{"formula": "TlCaCo2Cl8", "sg": "P-1", "xc": "r2SCAN+U+rVV10", "sizes of spin moments (with spin-orbit coupling, Co) [μB]": 2.68}
{"formula": "CsMgRhCl6", "sg": "P312", "xc": "r2SCAN+rVV10", "theoretical band gap [eV]": 2.28}
{"formula": "YAcGeO5", "sg": "C2/c", "xc": "r2SCAN shifted to the HSE06 gap", "refractive index at 589 nm (at 3° from a)": 1.83, "refractive index at 589 nm (nearly perpendicular to the ab plane)": 1.87, "refractive index at 589 nm (along b)": 1.91}
{"formula": "TiNbSi", "sg": "P-62m", "xc": "r2SCAN meta-GGA", "nearest neighbours (Ti–Si) [Å]": 2.48, "nearest neighbours (Nb–Si) [Å]": 2.71}
{"formula": "Na6Hg3F14", "sg": "P3", "xc": "r2SCAN meta-GGA", "energy above hull [meV/atom]": 78, "cohesive energy [eV/atom]": 3.03, "density [g/cm³]": 4.81, "formation energy with spin-orbit coupling [eV/atom]": -2.157}
{"formula": "CaB2C6", "sg": "Fmm2", "xc": "r2SCAN meta-GGA", "nearest neighbours (C–C) [Å]": 1.45, "nearest neighbours (B–C) [Å]": 1.51, "nearest neighbours (Ca–C) [Å]": 2.65}
{"formula": "B-type Tm2O3", "xc": "r2SCAN meta-GGA", "shear modulus [GPa]": 79.0, "Young's modulus [GPa]": 205, "Poisson ratio": 0.30, "density [g/cm³]": 9.93, "hydrostatic bulk modulus [GPa]": 170, "universal anisotropy index": 0.81, "observed": "bulk modulus = 169 GPa (powder, pressure-volume equation of state); Tm2O3 (Ia-3): shear modulus = 69.4 GPa (on a polycrystal), Young's modulus = 185 GPa (polycrystal, compiled measured moduli), Poisson's ratio = 0.292 (293 K); Tm2O3 (cubic, Ia-3): density = 8.77 g/cm³"}
{"formula": "NbS2Cl2", "sg": "C2/m", "xc": "r2SCAN+rVV10", "mean phonon frequency (Nb) [cm-1]": 230, "mean phonon frequency (S) [cm-1]": 292, "mean phonon frequency (Cl) [cm-1]": 203}
{"formula": "CaSi2B2O8", "sg": "P-1", "case": "electrons as charge carriers", "xc": "r2SCAN + SOC", "Seebeck coefficient at 300 K (doping 1e+18 per cm³) [μV/K]": -493, "Seebeck coefficient at 300 K (doping 1e+19 per cm³) [μV/K]": -298, "Seebeck coefficient at 300 K (doping 1e+20 per cm³) [μV/K]": -130, "Seebeck coefficient at 300 K (doping 1e+21 per cm³) [μV/K]": -47}
{"formula": "Al4SnO7", "sg": "Pmn21", "xc": "r2SCAN meta-GGA", "mean on site force constant (Al) [N/m]": 456, "mean on site force constant (Sn) [N/m]": 146, "mean on site force constant (O) [N/m]": 292}
{"formula": "Ba2MnHfSe5", "sg": "Cmc21", "xc": "r2SCAN+rVV10", "rms displacement along one axis at 298 K (Ba) [Å]": 0.113, "rms displacement along one axis at 298 K (Mn) [Å]": 0.123, "rms displacement along one axis at 298 K (Hf) [Å]": 0.104, "rms displacement along one axis at 298 K (Se) [Å]": 0.105}
{"formula": "RbKHF", "sg": "R3m", "xc": "r2SCAN meta-GGA", "energy above hull [meV/atom]": 15, "cohesive energy [eV/atom]": 2.78, "density [g/cm³]": 2.69}
{"formula": "Zn4Te3Se", "sg": "P-43m", "xc": "r2SCAN and r2SCAN+rVV10", "remark": "signs depend on the cell's orientation", "ions' part of the Pockels coefficient (r41) [pm/V]": 0.11}
{"formula": "NbRh2Pt6", "sg": "P42/mnm", "xc": "r2SCAN meta-GGA", "mean Bader basin volume (Nb) [Å³]": 11.1, "mean Bader basin volume (Rh) [Å³]": 13.9, "mean Bader basin volume (Pt) [Å³]": 16.1}
{"formula": "CrNi12Al3", "sg": "P4/mmm", "xc": "r2SCAN meta-GGA", "bulk modulus [GPa]": 201}
{"formula": "CuInTi4Se8", "sg": "R3m", "xc": "r2SCAN meta-GGA", "bulk over shear modulus": 2.57, "longitudinal sound speed [km/s]": 4.60, "transverse sound speed [km/s]": 2.33, "mean sound speed [km/s]": 2.61, "Debye temperature [K]": 276, "minimum lattice thermal conductivity [W/(m K)]": 0.65}
{"formula": "Cs2Hg(NO3)2", "sg": "C2/m", "xc": "r2SCAN meta-GGA", "volume [Å³/atom]": 21.1}
{"formula": "TiCo6Al5", "sg": "Cmmm", "xc": "AM05", "remark": "doubtful: it includes the strain energy of another functional's geometry", "energy of formation [eV/atom]": -0.63}
{"formula": "Cu3TeS3Cl", "sg": "R3m", "xc": "r2SCAN meta-GGA", "shear modulus [GPa]": 17.5, "Young's modulus [GPa]": 47.9, "Poisson ratio": 0.37, "density [g/cm³]": 4.67, "hydrostatic bulk modulus [GPa]": 60.3, "universal anisotropy index": 2.7}
{"formula": "WMoTe3Se", "sg": "P3m1", "case": "at 300 K", "xc": "r2SCAN+rVV10", "frequency below which heat is carried (50%) [cm-1]": 55, "frequency below which heat is carried (90%) [cm-1]": 93}
{"formula": "w-AlN", "case": "defect pair of a substitutional Zr impurity at the Al site and H in an interstitial position", "xc": "r2SCAN meta-GGA", "metastable transition level above valence band (+2/+1) [eV]": 2.75, "metastable transition level above valence band (+1/0) [eV]": 0.85}
{"formula": "TaWIr6", "sg": "P-6m2", "xc": "r2SCAN meta-GGA", "energy of formation [eV/atom]": -0.56}
{"formula": "Mg6RhAu5", "sg": "Cmmm", "xc": "r2SCAN meta-GGA", "reflectance (450 nm) [%]": 75, "reflectance (550 nm) [%]": 76, "reflectance (633 nm) [%]": 75, "reflectance (650 nm) [%]": 76}
{"formula": "MgZr8", "sg": "I4/mmm", "xc": "r2SCAN meta-GGA", "interband ε2 (3 eV)": 15, "interband ε2 (5 eV)": 6.4}
{"formula": "Ca3(BO3)2", "sg": "R-3c", "case": "substitutional F impurity at the O site, in the growth that favours it most", "xc": "r2SCAN with HSE06 band edges", "remark": "further charges may be stable", "formation energy with Fermi level at valence band top (charge +1) [eV]": -2.43, "formation energy with Fermi level at valence band top (charge 0) [eV]": 2.51, "formation energy with Fermi level at valence band top (charge -1) [eV]": 6.54}
{"formula": "Ga3AsSe3", "sg": "Cm", "xc": "r2SCAN and r2SCAN+rVV10", "remark": "signs depend on the cell's orientation", "Pockels coefficient (r42) [pm/V]": 3.43, "Pockels coefficient (r23) [pm/V]": 3.29, "Pockels coefficient (r31) [pm/V]": 2.25, "Pockels coefficient (r11) [pm/V]": -2.19, "Pockels coefficient (r53) [pm/V]": 2.16, "Pockels coefficient (r21) [pm/V]": 1.18}
{"formula": "forsterite (Mg2SiO4)", "sg": "Pnma", "xc": "r2SCAN, quasi-harmonic to first order", "mean linear thermal expansion at 300 K by r2SCAN [10⁻⁶/K]": 9.1, "mean linear thermal expansion from 300 to 1000 K by r2SCAN [10⁻⁶/K]": 11.0, "mean Grüneisen parameter at 300 K by r2SCAN": 1.26, "thermal pressure coefficient at 300 K by r2SCAN [MPa/K]": 3.39, "observed": "linear thermal expansion coefficient = 10.6 10⁻⁶/K (forsterite, typical insulator ceramic), Grüneisen parameter = 1.15 (forsterite)"}
{"formula": "K2MnH5", "sg": "P4/mmm", "xc": "r2SCAN meta-GGA", "electron mass (in the ab plane) [m_e]": 0.89, "electron mass (along c) [m_e]": 16}
{"formula": "Eu2SiN3", "sg": "Cmce", "xc": "r2SCAN meta-GGA", "energy of formation [eV/atom]": -1.43}
{"formula": "BiNbO4", "sg": "Pnna", "xc": "r2SCAN meta-GGA", "rms displacement at 298 K (O, a) [Å]": 0.094, "rms displacement at 298 K (O, b) [Å]": 0.096, "rms displacement at 298 K (O, c) [Å]": 0.110}
{"formula": "Ni3Sn", "sg": "P63/mmc", "case": "+3% uniaxial strain along [11-20]", "xc": "BLYP", "density of states within about 0.2 eV of the Fermi level [states/eV per atom]": 0.628}
{"formula": "NaLi2AgIn2Ga2S8", "sg": "C2", "xc": "PBEsol+D3(BJ)", "remark": "doubtful: it includes the strain energy of another functional's geometry", "energy of formation [eV/atom]": -0.89}